With r2SCAN meta-GGA, we obtain for ScO(OH) (Cmc21) an electronic part of the relative permittivity (εel) of 3.45, a frequency of the lowest-lying optical mode of 178 cm^-1, an ω_max(Γ) with LO–TO splitting of 3439 cm^-1, a maximum refractive index n over all polarization directions of 1.92 and a largest principal value of Z*(Sc) of 4.02 e.

Calculations on CV2 (P-3m1) with r2SCAN meta-GGA yield a N(E) within ~0.2 eV of EF of 0.408 states/eV per atom, an average band velocity magnitude at EF of 2.426 10⁵ m/s, a free-carrier plasma energy averaged over all directions of 2.733 eV, an unscreened plasma energy in the basal plane of 2.656 eV, an intraband plasma frequency ωp (E ∥ c) of 2.881 eV and a (ρλ)_avg over directions of 22.12 10⁻¹⁶ Ω m².

With r2SCAN with spin-orbit coupling, we obtain for Ag2PtBr6 (P-31m) a r2SCAN spin splitting at the valence band maximum of 0.000 meV, a valence-band-edge Rashba constant calculated with r²SCAN of 0.00 eV Å, a CB-edge spin splitting Δc from r2SCAN of 0.000 meV, an αR (CBM, r2SCAN) of 0.00 eV Å and a valley splitting Δv of the valence band edge at the r²SCAN level of 0.000 meV.

With DFT-LDA, we obtain for KInSe2 (I4/mcm) a hole eff. mass (directional harmonic avg.) of 0.730 m0, a Hill shear modulus of 16.51 GPa, a modulus of elasticity (Hill average) of 41.47 GPa, an elastic stiffness constant C11 of 49.00 GPa and an elastic stiffness constant C12 of 15.44 GPa.

With DFT (PBEsol), we obtain for Li8Se3O (Pm-3m) (remark: doubtful) a hole eff. mass (directional harmonic avg.) of 0.848 m0.

Calculations on YScIn2N4 (I-4m2) with DFT (PBEsol) yield an enthalpy of formation of -0.9 eV per atom.

Calculations on UPt2GaSi (P4/nmm) with r2SCAN meta-GGA yield a decomposition energy ΔEd (compound minus competing phases) of -10 meV/atom and a DOS at EF of 0.85 per eV per atom.

With r2SCAN+rVV10, we obtain for Tl2LaLuO4 (P2/m) a density ρ of 9.17 g/cm³, a decomposition energy ΔEd (compound minus competing phases) of 66 meV/atom and a crystal binding energy relative to isolated atoms of 5.71 eV per atom.

Calculations on the (110) surface plane of TeSe (P4/mmm) (14.3 Å film) with PET-OMat-S (machine-learned potential) yield an E_surf of 0.1 J/m2.

With SevenNet-l3i5 (machine-learned potential), we obtain for Na2HgO2 (I4/mmm) a volume of 16 Å³/atom. In the lab, it shows a volume of 15.58 Å³/atom (diffraction).

Calculations on Mg(PO2F2)2·2H2O (P-1) with r2SCAN+rVV10 yield a total magnetic moment per atom of 0.0 μB per atom.

With r2SCAN+U, we obtain for MnO (P63/mmc) a largest local moment of 4.24 μ_B, a μ_0M_s of 0.00 T and an energy change from FM to the most stable non-FM ordering of -89.2 meV per magnetic atom. Experimentally, MnO (Fm-3m) has an ordered moment of 5 μB (for Mn, neutron diffraction).

With r2SCAN meta-GGA, we obtain for Cu2AgSn (P-6m2) a ρλ perpendicular to the c-axis of 8.068 10⁻¹⁶ Ω m² and a c-axis resistivity–mean free path product of 7.794 10⁻¹⁶ Ω m².

Calculations on LiPdPtZn (I4/mmm) with r2SCAN+rVV10 yield a bulk elastic modulus of 149 GPa.

Calculations on Y3ReB7 (Cmcm) with r2SCAN+rVV10 yield a density ρ of 6.74 g/cm³, a decomposition energy ΔEd (compound minus competing phases) of -27 meV/atom, a crystal binding energy relative to isolated atoms of 6.61 eV per atom and a DOS at EF of 0.30 per eV per atom.

With r2SCAN+rVV10, we obtain for RbNaBi2 (P4/mmm) a total magnetic moment per atom of 0.0 μB per atom.